- K2Ni2ZrS4 (P-1): r2SCAN meta-GGA volume 20.3 Å³/atom
- ReB2-type manganese diboride: r2SCAN meta-GGA volume 7.7 Å³/atom [observed: MnB2 (P6/mmm): volume = 7.92 Å³/atom (diffraction)]
- NaLiCu2O4 (sodium lithium copper oxide) (Cm, monoclinic): r2SCAN meta-GGA hole mass (along b) 1.6 m_e, hole mass (at 3° from a) 25 m_e
- OI-hafnia: r2SCAN meta-GGA Frohlich binding (hole) 334 meV, Frohlich binding (electron) 195 meV